orthorhombic intermetallic Au2In2Sn (Cmcm, orthorhombic)
functional: r²SCAN
real part of the dielectric constant at a wavelength of 633 nm: -16
imaginary relative permittivity (2nk) at 633 nm: 29

monoclinic TlCoRhSe3 (thallium cobalt rhodium selenide) (P21/m, monoclinic)
functional: r²SCAN
per-atom electron population of the occupied Tl(6s) states: 1.9
normalized first moment of the occupied Tl 6s projected density of states about the VBM: -5.36 eV
per-atom electron population of the occupied Tl(6p) states: 1.0
per-atom electron population of the occupied Co(3d) states: 7.6
normalized first moment of the occupied Co 3d projected density of states about the VBM: -2.77 eV
per-atom electron population of the occupied Rh(4d) states: 8.0

Ba3In2O5F2 (I4/mmm)
functional: r²SCAN
ν of the strongest IR band: 252 1/cm
intensity of the strongest infrared line: 2107 km/mol
sum of infrared (IR) band intensities: 6468 km/mol
highest LO frequency of the IR-active modes: 705 1/cm

Mg2Ga2Se2S3 (P-3m1)
functional: HSE
high-frequency dielectric constant: 5.47
RI: 2.34
linear birefringence: 0.097
below-gap reflectance: 0.161
electronic polarisability: 27.4 Å³ per formula unit

tetragonal CaGaN (calcium gallium nitride) (P4/nmm, tetragonal)
functional: r²SCAN
reflectivity (450 nm): 24 %
reflectivity (550 nm): 29 %
reflectivity (633 nm): 49 %
reflectivity (650 nm): 52 %

tetragonal Ag2ZnSiTe4 (I-4, tetragonal)
functional: r²SCAN+rVV10
bulk elastic modulus: 50 GPa

tetragonal intermetallic VGaAl2 (I-4m2, tetragonal)
functional: r²SCAN
reflectivity (450 nm): 55 %
reflectivity (550 nm): 53 %
reflectivity (633 nm): 52 %
reflectivity (650 nm): 52 %

orthorhombic ordered Hg0.5Cd0.5S (Pna21, orthorhombic), CB electrons
functional: HSE06+SOC
Seebeck coefficient S at T = 600 K and doping concentration 1e+18 cm⁻³: -322 uV/K
Seebeck coefficient S at T = 600 K and doping concentration 1e+19 cm⁻³: -145 uV/K
Seebeck coefficient S at T = 600 K and doping concentration 1e+20 cm⁻³: -46 uV/K

B4PAsSb2 (R3m), -0.5% uniaxial strain along [11-20]
functional: DSH
calculated lowest direct bandgap: 1.998 eV

delta-Ni2Al3
functional: r²SCAN
plasma frequency: 5.4 eV
root mean square electron velocity on the Fermi surface: 0.79 ×10⁶ m/s
electron–phonon coupling-weighted log-average phonon energy ħω_log: 28 meV
coupling-weighted RMS phonon energy: 32 meV
λ⟨(ħω)²⟩: 140 meV²
phonon energy at which the cumulative electron-phonon coupling λ(ω) reaches half its total: 28 meV

monoclinic BaSc2F8 (barium scandium fluoride) (C2/m, monoclinic)
functional: r²SCAN shifted to the HSE06 gap
n_∞: 1.59
high-frequency dielectric constant: 2.53
real refractive index (589 nm): 1.60
Δn(λ → ∞): 0.023
double refraction for 589 nm light: 0.024
reciprocal dispersive power: 82

zinc-blende ZnS (F-43m), Al on Zn's site next to interstitial H
functional: HSE
net spin moment at charge +2: 0 μB
net spin moment at charge 0: 0 μB

SrNi2P2 (I4/mmm)
functional: r²SCAN
average second-order on-site IFC of Sr atoms: 69 N/m
average second-order on-site IFC of Ni atoms: 121 N/m
average second-order on-site IFC of P atoms: 149 N/m

rhombohedral ordered Mg0.5Zn0.5Se (R3m, rhombohedral), Al at the Zn position (AlZn), in the growth that favours it most
functional: r²SCAN+rVV10 with HSE06 band edges
ΔH_f (E_F = E_VBM + E_g/2): -0.42 eV

orthorhombic intermetallic Ba2Pd4Sn3 (Cmce, orthorhombic)
functional: r²SCAN
real part of the dielectric constant at a wavelength of 633 nm: -4.2
imaginary relative permittivity (2nk) at 633 nm: 11

NdH2Br (R-3m)
functional: r²SCAN+rVV10 shifted to the HSE06 gap
n_∞: 2.25
high-frequency dielectric constant: 5.05
real refractive index (589 nm): 2.41
Δn(λ → ∞): 0.162
double refraction for 589 nm light: 0.267
direct absorption onset at α = 1 μm⁻¹: 2.71 eV

HgO (P63/mmc)
functional: HSE
remark: without spin-orbit coupling
calculated bandgap: 0.0 eV
experiment: HgO (Pnma): band gap = 2.2 eV (at an unstated temperature)

tetragonal ordered VW0.5Mo0.5 (P4/mmm, tetragonal)
functional: r²SCAN
formation energy: -0.1 eV atom⁻¹

rhombohedral Cd4Zn3S6Se (R3m, rhombohedral), +1% biaxial strain in the (0001) plane, other dimensions held
functional: GGA-PBEsol
remark: without LO-TO splitting
highest optical phonon frequency at Γ: 323 1/cm

tetragonal SrNi2As2 (strontium nickel arsenide) (I4/mmm, tetragonal)
functional: r²SCAN
elastic stiffness constant C11: 164 GPa
elastic stiffness constant C12: 31.3 GPa
elastic stiffness constant C13: 53.1 GPa
elastic stiffness constant C33: 59.0 GPa
elastic stiffness constant C44: 38.6 GPa
elastic stiffness constant C66: 26.5 GPa

NbV2Pt8 (C2/m)
functional: r²SCAN
ρλ product along the least favorable axis: 33.4 ×10⁻¹⁶ Ω m²

monoclinic Pt3Se4Te2 (C2/m, monoclinic)
functional: optB88-vdW
DOS near E_F (about ±0.4 eV): 0.317 states/eV per atom

YPdAg (Cmcm)
functional: r²SCAN
per-atom electron population of the occupied Y(4d) states: 2.0
E_F-referenced center of mass of the occupied Y 4d partial DOS: -2.38 eV
per-atom electron population of the occupied Pd(4d) states: 9.3
E_F-referenced center of mass of the occupied Pd 4d partial DOS: -3.19 eV
per-atom electron population of the occupied Ag(4d) states: 9.8
E_F-referenced center of mass of the occupied Ag 4d partial DOS: -5.07 eV

orthorhombic TiW3Si8 (titanium tungsten silicide) (Pmmm, orthorhombic)
functional: GGA-PBEsol
remark: without LO-TO splitting
highest optical phonon frequency at Γ: 436 1/cm

orthorhombic neodymium orthoferrite (Pnma, orthorhombic)
functional: r²SCAN+D4
formation energy: -2.8 eV atom⁻¹
experiment: formation enthalpy = -1358 kJ/mol (298.15 K, solid-state electrochemical cells and DSC)

rock salt lead selenide
functional: BEEF-vdW
volume per atom: 31 Å^3/atom
experiment: volume = 28.45 Å³/atom (120 K, diffraction)

monoclinic ordered Zr0.5Ti0.5Ni (P21/m, monoclinic)
functional: r²SCAN
interband contribution to ε_2 at 0.5 eV: 62
interband contribution to ε_2 at 0.75 eV: 59
interband contribution to ε_2 at 1 eV: 41
interband contribution to ε_2 at 1.25 eV: 35
interband contribution to ε_2 at 1.5 eV: 28
interband contribution to ε_2 at 2 eV: 22

monoclinic Ca2GaTaO6 (calcium gallium tantalum oxide) (P21/c, monoclinic), CB electrons
functional: HSE06+SOC
Seebeck coefficient S at T = 300 K and doping concentration 1e+18 cm⁻³: -596 uV/K
Seebeck coefficient S at T = 300 K and doping concentration 1e+19 cm⁻³: -399 uV/K
Seebeck coefficient S at T = 300 K and doping concentration 1e+20 cm⁻³: -216 uV/K
Seebeck coefficient S at T = 300 K and doping concentration 1e+21 cm⁻³: -100 uV/K

hexagonal ordered In0.25Al0.75Te (P63mc, hexagonal)
functional: r²SCAN+rVV10 and r²SCAN
dimensionless Fröhlich coupling strength for electrons: 0.345
electron polaron binding energy: 10 meV
Fröhlich electron-phonon coupling parameter for holes: 0.392
E_b (hole polaron): 12 meV
m_pol (holes): 0.41 m_e
effective longitudinal optical phonon frequency: 30 meV

SnV2O5 (Cc)
functional: r²SCAN+U+rVV10
magnetic moment per atom: 0.0 μB/atom

C11b Cr2Al (I4/mmm)
functional: GGA-PBEsol
formation energy: -0.1 eV atom⁻¹
experiment: formation enthalpy = -32.7 kJ/mol (C11)

cubic intermetallic NdTl3 (Pm-3m, cubic)
functional: r²SCAN
elastic stiffness constant C11: 76.1 GPa
elastic stiffness constant C12: 41.8 GPa
elastic stiffness constant C44: 23.2 GPa